Simulation summary

According to PET-OMAD-S (machine-learned potential), Ag2BrCl (space group #123) has a mean linear expansion coefficient α at 300 K of 31.41 ×10⁻⁶ K⁻¹, a Grüneisen parameter at 300 K of 2.609, a constant-pressure heat capacity (Cp) at 300 K of 105.28 J/(mol K) and a third-law entropy at 298.15 K of 205.24 J/(mol K).
At the a learned potential, quasi-harmonic to first order, at constant pressure, on a structure that the potential relaxed and DFT didn't level, ScZr3Nb2Sn3 (space group P63/mcm) shows a constant-pressure heat capacity at 300 K from a machine-learning potential of 216.9 J/(mol K).
According to PET-OMAD-S (machine-learned potential), KYS2 (space group #166) has a third-law entropy at 298.15 K of 128.52 J/(mol K).
According to DFT (PBEsol), wurtzite InN (space group P63mc) has a lowest optical phonon frequency at Γ (imaginary shown as negative) of 83.73 1/cm, a mean linear expansion coefficient α at 300 K of 3.826 ×10⁻⁶ K⁻¹, an α⊥c(300 K) of 3.915 ×10⁻⁶ K⁻¹, a linear thermal expansion coefficient parallel to the c axis at 300 K of 3.650 ×10⁻⁶ K⁻¹, a Grüneisen parameter at 300 K of 0.737 and a constant-pressure heat capacity (Cp) at 300 K of 39.32 J/(mol K). In experiments on it, the linear thermal expansion coefficient is 3.8 10⁻⁶/K (wurtzite, 298 K), the linear thermal expansion coefficient is 3.8 10⁻⁶/K (in the basal plane, 295 K), the linear thermal expansion coefficient is 3 10⁻⁶/K (along c) and the heat capacity is 41.87 J/(mol K) (wurtzite, 300 K).
According to DFT (PBEsol), YCo2B2 (space group #139) has a lowest optical phonon frequency at Γ (imaginary shown as negative) of 168.3 1/cm, a mean linear expansion coefficient α at 300 K of 6.884 ×10⁻⁶ K⁻¹, a Grüneisen parameter at 300 K of 1.062, a constant-pressure heat capacity (Cp) at 300 K of 98.50 J/(mol K) and a third-law entropy at 298.15 K of 97.10 J/(mol K).
According to a learned potential, quasi-harmonic to first order, at constant pressure, on a structure that the potential relaxed and DFT didn't, MgZnMo3N5 (space group #156) has a constant-pressure heat capacity at 300 K from a machine-learning potential of 182 J/(mol K).
At the PET-OMAD-S (machine-learned potential) level, TiAl2B6 (space group #166) shows a mean linear expansion coefficient α at 300 K of 8.682 ×10⁻⁶ K⁻¹, a Grüneisen parameter at 300 K of 1.843, a constant-pressure heat capacity (Cp) at 300 K of 139.77 J/(mol K) and a third-law entropy at 298.15 K of 99.27 J/(mol K).
At the DFT (PBE) level, rock-salt CsCl (space group Fm-3m) shows a mean linear expansion coefficient α at 300 K of 42.24 ×10⁻⁶ K⁻¹, a Grüneisen parameter at 300 K of 1.685, a constant-pressure heat capacity (Cp) at 300 K of 52.46 J/(mol K) and a third-law entropy at 298.15 K of 108.18 J/(mol K). As measured, CsCl (Pm-3m) has a Grüneisen parameter of 1.99 (298 K, thermodynamic Grüneisen parameter) and a standard entropy of 101.17 J/(mol K) (298 K). As measured, CsCl (bcc, Pm-3m) has a heat capacity of 52.5 J/(mol K) (298 K). As measured, CsCl (cubic, Pm-3m) has a linear thermal expansion coefficient of 45 10⁻⁶/K.
At the PBEsol, quasi-harmonic to first order, at constant pressure level, SrGa2B2O7 (space group #63) shows an isobaric heat capacity Cp at 300 K (PBEsol) of 200 J/(mol K).
At the a learned potential, quasi-harmonic to first order, at constant pressure, on a structure that the potential relaxed and DFT didn't level, δ-Ni5Ga3 shows a constant-pressure heat capacity at 300 K from a machine-learning potential of 191.2 J/(mol K).
According to PBEsol, harmonic, RbNa2Zn3As3 (space group P63/mcm) (element: Na) has an ω_upper/ω_lower for the first phonon band gap (PBEsol, 1 if none) of 1.04, a PBEsol zero-point energy of 23.9 meV atom⁻¹, a vibrational entropy at 298 K (PBEsol) of 369.9 J/(mol K), a Na-projected mean phonon frequency from PBEsol of 100 1/cm, a mean force constant of Na (PBEsol) of 14 N/m and a single-axis r.m.s. vibration amplitude of sodium at 0 K calculated with the PBEsol functional of 0.0879 angstrom.
At the PET-OMAD-S (machine-learned potential) level, B1 RbBr shows a mean linear expansion coefficient α at 300 K of 43.60 ×10⁻⁶ K⁻¹, a Grüneisen parameter at 300 K of 1.673, a constant-pressure heat capacity (Cp) at 300 K of 52.66 J/(mol K) and a third-law entropy at 298.15 K of 108.84 J/(mol K). As measured, it has a linear thermal expansion coefficient of 36.98 10⁻⁶/K (rock-salt, single crystal, 270 K, interferometry), a Grüneisen parameter of 1.42 (NaCl structure, from thermal data), a heat capacity of 52.8 J/(mol K) (298.15 K) and a standard entropy of 108 J/(mol K) (cubic, 298 K).
According to DFT (PBEsol), LaScAs2 (space group #123) has a mean linear expansion coefficient α at 300 K of 13.34 ×10⁻⁶ K⁻¹, a Grüneisen parameter at 300 K of 1.872, a constant-pressure heat capacity (Cp) at 300 K of 98.36 J/(mol K) and a third-law entropy at 298.15 K of 147.32 J/(mol K).
At the PET-OMAD-S (machine-learned potential) level, NbC (space group P-6m2) shows a lowest optical phonon frequency at Γ (imaginary shown as negative) of 440.0 1/cm, a mean linear expansion coefficient α at 300 K of 6.467 ×10⁻⁶ K⁻¹, an α⊥c(300 K) of 4.827 ×10⁻⁶ K⁻¹, a linear thermal expansion coefficient parallel to the c axis at 300 K of 9.748 ×10⁻⁶ K⁻¹, a Grüneisen parameter at 300 K of 1.748 and a constant-pressure heat capacity (Cp) at 300 K of 39.46 J/(mol K). In the lab, NbC (Fm-3m) shows a heat capacity of 36.8 J/(mol K) (298 K). In the lab, NbC (face-centred cubic, Fm-3m) shows a linear thermal expansion coefficient of 6.5 10⁻⁶/K (293 to 1273 K) and a linear thermal expansion coefficient of 6.84 10⁻⁶/K. In the lab, NbC (fcc, Fm-3m) shows a linear thermal expansion coefficient of 6.7 10⁻⁶/K.
According to a learned potential, quasi-harmonic to first order, at constant pressure, on a structure that the potential relaxed and DFT didn't, CaCu4P2 (space group P42/mnm) has a constant-pressure heat capacity at 300 K from a machine-learning potential of 166.6 J/(mol K).
At the PBEsol+DMFT at 600 K with a fixed double counting level, CaLaNi2Sb2 (space group #194) shows a magnetic-ion character at the poorer band edge in DMFT, set to 0 if gapless or if a wide band determines the gap of 0.0 % and an electronic heat capacity coefficient by DMFT of 8.4 mJ/(mol K²).
According to PET-OMAD-S (machine-learned potential), SrCaS2 (space group P4/mmm) has a mean linear expansion coefficient α at 300 K of 14.03 ×10⁻⁶ K⁻¹, a Grüneisen parameter at 300 K of 1.489, a constant-pressure heat capacity (Cp) at 300 K of 95.52 J/(mol K) and a third-law entropy at 298.15 K of 127.64 J/(mol K).
At the PBEsol with the coupling to phonons level, ThB6 (space group #221) shows a linear specific heat coefficient of 4.68 mJ/(mol K²). Experimentally, ThB6 (Pm-3m) has a Sommerfeld coefficient of 4.802 mJ/(mol K²).
According to DFT (PBEsol), Nb3VFe4Sb4 (space group #215) has a mean linear expansion coefficient α at 300 K of 6.815 ×10⁻⁶ K⁻¹, a Grüneisen parameter at 300 K of 1.643, a constant-pressure heat capacity (Cp) at 300 K of 276.0 J/(mol K), a third-law entropy at 298.15 K of 331.4 J/(mol K) and an optical anisotropy Δn (ne − no) of 0.000.
At the PBEsol, harmonic, at constant volume level, ZrMoGe (space group Pnma) (element: Ge) shows an isochoric heat capacity at T = 298 K from harmonic lattice dynamics (DFT-PBEsol) of 69.3 J/(mol K).
At the PBEsol, harmonic level, Rb2Mg2HF5 (space group #123) shows a maximum phonon frequency (PBEsol) of 1175 1/cm, a PBEsol frequency of the most unstable phonon mode (negative, or 0 if no mode is unstable) of 0 1/cm, a PBEsol frequency of the lowest zone-center optical mode (imaginary given as negative) of 97 1/cm and an isochoric heat capacity at T = 298 K from harmonic lattice dynamics (DFT-PBEsol) of 206 J/(mol K).
According to PBEsol, quasi-harmonic to first order, at constant pressure, antiperovskite Ho3AlC has an isobaric heat capacity Cp at 300 K (PBEsol) of 116.0 J/(mol K).
According to DFT (PBEsol), InTe (space group Fm-3m) has a mean linear expansion coefficient α at 300 K of 19.93 ×10⁻⁶ K⁻¹, a Grüneisen parameter at 300 K of 2.053, a constant-pressure heat capacity (Cp) at 300 K of 51.62 J/(mol K) and a third-law entropy at 298.15 K of 99.88 J/(mol K). In the lab, InTe (I4/mcm) shows a heat capacity of 50.68 J/(mol K) (298.15 K, adiabatic calorimetry) and a standard entropy of 25.26 cal/(mol K) (298 K).
At the PET-OMAD-S (machine-learned potential) level, C (space group #227) shows a mean linear expansion coefficient α at 300 K of 1.291 ×10⁻⁶ K⁻¹, a Grüneisen parameter at 300 K of 0.851, a constant-pressure heat capacity (Cp) at 300 K of 6.540 J/(mol K) and a third-law entropy at 298.15 K of 2.518 J/(mol K). As measured, it has a linear thermal expansion coefficient of 1 10⁻⁶/K (293 K, selected literature value), a Grüneisen parameter of 1.1 (diamond, 293 K, from expansion), a heat capacity of 6.1 J/(mol K) (diamond, 298 K, CVD-grown) and a standard entropy of 2.38 J/(mol K) (diamond, 298.15 K).